Computed values

According to r2SCAN meta-GGA, Ba2Cr2OSe2F2 (space group I4/mmm) has a mean Ba Bader volume of 23.9 Å³, a mean Cr Bader volume of 11.3 Å³, a mean O Bader volume of 13.2 Å³, a mean Se Bader volume of 30.8 Å³ and a mean F Bader volume of 14.5 Å³. At the DFT (PBEsol) level, Cu2Al3 (space group P-3m1) (remark: without LO-TO splitting) shows a highest-frequency Γ mode without LO–TO splitting of 356 cm⁻¹. According to r2SCAN meta-GGA, La3Ag3Al (space group C2/m) has an E_f of -0.29 eV atom⁻¹. At the r2SCAN meta-GGA level, MgRuO4 (space group P2/c) shows a mean atomic volume of 10.7 Å^3/atom. At the r²SCAN+U level, Ni2MnF6 (space group P42/mnm) shows a ρ of 4.49 g/cm3 and an energy above the convex hull of competing phases of 4 meV/atom. At the r2SCAN meta-GGA level, Rh8Ir (space group I4/mmm) shows an average interband contribution to Im(ε) in the 800–2500 nm range of 65. According to r²SCAN+rVV10, Sb2TeS2 (space group R3m) has a K_0 of 37 GPa. According to r2SCAN meta-GGA, ZrCo6Al5 (space group Cmmm) has a V_zz(Zr) of 0.44 ×10²¹ V/m², a η_Q(Zr) of 0.30, an absolute value of the nuclear quadrupole coupling constant of zirconium of 1.89 MHz and a highest-frequency Zr NQR line of 0.557 MHz. At the r2SCAN meta-GGA level, the (101) face of TaNbSi2As2 (space group P4mm) (top layer As, then Si) shows a γ_avg of 1.92 J/m² and a directionally averaged mean tensile surface stress f of 2.2 N/m. According to HSE06 hybrid DFT, LiPuHfS4 (space group Imma) has a calculated minimum direct energy gap of 1.41 eV. At the r2SCAN meta-GGA level, CsSbO3 (space group R-3) shows a magnetic moment per atom of 0.00 μB/atom. At the HSE06 hybrid DFT level, Na2LiUS4 (space group P2/m) shows a calculated minimum direct energy gap of 2.38 eV. At the r2SCAN meta-GGA level, CaGa2P2 (space group P63/mmc) shows a Fröhlich coupling constant α for electrons of 0.434, a conduction-band polaron binding energy of 18 meV, an electron polaron effective mass of 0.37 m_e, a Fröhlich coupling constant α for holes of 0.278, a hole polaron binding energy of 12 meV and a polaron mass for holes of 0.19 m_e. At the r2SCAN meta-GGA level, Pt5ZnP (space group P4/mmm) shows a density of states within about 0.2 eV of the Fermi energy of 0.420 states/eV per atom. According to r²SCAN+SOC, free holes in ZnAl4As4Se (space group R3m) has a Seebeck coefficient (1e+18 cm⁻³ doping, 900 K) of 634 uV/K, a Seebeck coefficient (1e+19 cm⁻³ doping, 900 K) of 438 uV/K, a Seebeck coefficient (1e+20 cm⁻³ doping, 900 K) of 253 uV/K and a Seebeck coefficient (1e+21 cm⁻³ doping, 900 K) of 116 uV/K. According to r2SCAN meta-GGA, Mg4IrAu2 (space group R-3m) has a 450 nm reflectance of 66 %, a 550 nm reflectance of 61 %, a 633 nm reflectance of 56 % and a 650 nm reflectance of 56 %. According to r2SCAN meta-GGA, HfPd5Cu2 (space group I4/mmm) has a shear modulus of 68.4 GPa, an E-modulus of 182 GPa, a Poisson's ratio (μ) of 0.33, a ρ of 12 g/cm3, a hydrostatic bulk modulus of 183 GPa and a universal anisotropy index A^U of 1.4. According to r2SCAN meta-GGA, Y3GaS6 (space group Cmc21) (remark: signs depend on the cell's orientation) has a piezoelectric strain coefficient d15 of 2.2 pC/N, a piezoelectric strain coefficient d24 of -1.1 pC/N, a piezoelectric strain coefficient d31 of -0.5 pC/N, a piezoelectric strain coefficient d32 of -2.0 pC/N and a piezoelectric strain coefficient d33 of 1.4 pC/N. When Ni0.75Pt0.25 (alloy) is measured, the saturation moment per atom is 0.44 μB. According to r2SCAN meta-GGA, Ni3Pt (space group Imm2) has a magnetic moment per atom of 0.67 μB/atom. At the r²SCAN+U+rVV10 level, Cs3MnBr5 (space group I4/mcm) shows an avg. Bader charge (Cs) of 0.84 e, an avg. Bader charge (Mn) of 1.28 e and an avg. Bader charge (Br) of -0.76 e. Experiment gives unstrained GaN (P63mc) a volume of 11.52 Å³/atom (diffraction). At the DFT (PBEsol) level, zinc-blende GaN (space group F-43m) (-1.5% uniaxial strain along [111]) shows a mean atomic volume of 11.3 Å^3/atom. At the r2SCAN meta-GGA level, La2AgAl2 (space group C2/m) shows a mean atomic volume of 25.2 Å^3/atom. According to r2SCAN meta-GGA, TiMo3Co3NiSi4 (space group Pm) (remark: the magnetic order is undecided) has a maximum atomic magnetic moment μ_max of 0.18 μ_B, a magnetic polarization J of 0.03 T, a magnitude of the spin polarisation of the Fermi-level density of states of 5 % and a ferromagnetic stabilization energy relative to the lowest competing magnetic order of 0.0 meV per magnetic atom. At the r²SCANh level, ZnAlAsS (space group Pmn21) shows a mean atomic volume of 21.1 Å^3/atom.